What is the ionization energy of Rh? It is 7.46 eV. Pd has an ionization energy of 8.34 eV. The measured ionization energy of Ag is 7.58 eV. In the gas phase, Cd has an ionization energy of 8.99 eV as a free atom. What is the ionization energy of In? It is 5.79 eV. What is the ionization energy of Sn? It is 7.34 eV. What is the ionization energy of Sb? It is 8.61 eV. The measured ionization energy of Te is 9.01 eV. I has an ionization energy of 10.45 eV. The ionization energy of the Xe atom is 12.13 eV.